Computed values

PBE0@PBE predicts that GeSiO4 in #7 (biaxial ε∥ = -1.5%, (001) plane) has a calculated direct gap Eg,dir of 7.570 eV.
HSE06 predicts that half-Heusler ZrCoSb in #216 has a calculated direct gap Eg,dir of 2.549 eV.
HSEsol predicts that Mg2SiO4 in #227 has a calculated direct gap Eg,dir of 6.841 eV. Measurements on Mg2SiO4 (forsterite, Pnma) find a band gap of 8.7 eV (300 K, normal-incidence specular reflectance).
HSE06 gives InAl2N3 in #156 (biaxial ε∥ = +3%, (0001) plane) a calculated direct gap Eg,dir of 2.365 eV.
HSE06@PBE gives RbI in Pm-3m (on the lattice of CsI) a calculated direct gap Eg,dir of 4.239 eV. As measured, unstrained RbI (rock salt, Fm-3m) has a band gap of 6.3 eV (mostly low-temperature values).
PBE0 predicts that monoclinic HfO2 in #14 (ε_biax = -1.5% in the (100) plane, all other strains zero) has a calculated direct gap Eg,dir of 6.385 eV. Measurements on unstrained HfO2 (monoclinic, P21/c) find a smallest direct gap of 5.61 eV (powder, 300 K, diffuse reflectance).
GFN1-xTB (tight binding) gives type-VIII clathrate Si a calculated direct gap Eg,dir of 0.937 eV. When Si (Fd-3m) is measured, the smallest direct gap is 3.4 eV (300 K).
r2SCANh predicts that K2Te in Fm-3m has a calculated direct gap Eg,dir of 3.233 eV.
GGA-PBEsol predicts that Ag2HgI4 in #111 has a calculated direct gap Eg,dir of 0.973 eV. Experimentally, Ag2HgI4 (I-4) has a band gap of 2.45 eV (nanostructure, diffuse reflectance).
r²SCAN gives Al3PAs2 in #119 (in the Al3PSb2 lattice) a calculated direct gap Eg,dir of 1.607 eV.
LDA gives MgGeN2 in P3m1 (+1.6% biaxial strain in the (0001) plane) (remark: doubtful: the gap is so narrow that the bands may be crossed or inverted) a calculated direct gap Eg,dir of 0.026 eV. In the lab, MgGeN2 (Pna21) shows a band gap of 4.28 eV (film, optical transmittance).
PBE0@PBE predicts that Rb2TaNbO6 in #6 has a calculated direct gap Eg,dir of 5.001 eV.
LDA predicts that Ga3AlSb4 in #156 (remark: doubtful: the gap is so narrow that the bands may be crossed or inverted) has a calculated direct gap Eg,dir of 0.081 eV.
LDA gives MgSnSSe in #187 a calculated direct gap Eg,dir of 0.406 eV.
HSE06 gives SnGeSi4 in #119 a calculated direct gap Eg,dir of 0.854 eV.
revPBE predicts that ZrSnO4 in #30 has a calculated direct gap Eg,dir of 3.235 eV.
GW (G₀W₀@PBE) gives ScInN2 in #156 a calculated direct gap Eg,dir of 2.212 eV.
vdW-DF predicts that MgO in #225 (biaxial ε∥ = +1%, (110) plane) has a calculated direct gap Eg,dir of 4.200 eV. When unstrained MgO (Fm-3m) is measured, the band gap is 7.67 eV (ground-state structure, not zinc-blende; at Γ).
HSE06 predicts that KLiTe in P4/nmm has a calculated direct gap Eg,dir of 3.399 eV.
RPBE gives zinc-blende InP in F-43m (-0.75% biaxial strain in the (001) plane) a calculated direct gap Eg,dir of 0.431 eV. Experimentally, unstrained InP (zincblende, F-43m) has a band gap of 1.34 eV (300 K, direct).
PBE+D3(BJ) predicts that 3C-SiC (uniaxially strained by -0.8% along [110]) has a calculated direct gap Eg,dir of 4.476 eV. In the lab, unstrained SiC (cubic, F-43m) shows a smallest direct gap of 6.0 eV (300 K).
MS2 gives Ge3Si in #115 (under uniaxial strain of +4.5% in the [001] direction, other dimensions fixed) a calculated direct gap Eg,dir of 0.837 eV.
GGA-PBEsol predicts that sphalerite-type CdTe has a calculated direct gap Eg,dir of 0.645 eV. Experiment gives it a band gap of 1.45 eV (298 K).
GW (G₀W₀@LDA) gives B1 LiF a calculated direct gap Eg,dir of 14.08 eV. Measurements on LiF (Fm-3m) find a band gap of 13.6 eV (direct).
r²SCAN gives cubic BAs in #216 (ε_biax = +2.4% in the (110) plane, all other strains zero) a calculated direct gap Eg,dir of 3.064 eV. Experiment gives unstrained BAs (zinc blende, F-43m) a smallest direct gap of 4.12 eV (300 K, spectroscopic ellipsometry).
GGA-PBEsol gives BaGaGeH in #156 a calculated direct gap Eg,dir of 0.225 eV.
HSE06 predicts that BaSrTiSnO6 in #99 has a calculated direct gap Eg,dir of 3.622 eV.
GGA-PBEsol gives AlBP2 in #115 (uniaxially strained by -2% along [100]) a calculated direct gap Eg,dir of 0.393 eV.
HSE06@PBE predicts that Zr3GeO8 in #47 has a calculated direct gap Eg,dir of 3.118 eV.
HSE06@PBE gives InAl2PAs2 in #156 (uniaxially strained by -2.25% along [1-100]) a calculated direct gap Eg,dir of 1.587 eV.
GW (G₀W₀@PBE) gives In3GaP4 in #38 (+3.38% [100]/[010] shear strain) a calculated direct gap Eg,dir of 1.144 eV. Measurements on In0.75Ga0.25P (P63mc) find a band gap of 1.6 eV (nanostructure, 10 K, photoluminescence assigned to band-to-band emission).
GW (G₀W₀@PBE) gives AlBN2 in #115 a calculated direct gap Eg,dir of 4.521 eV.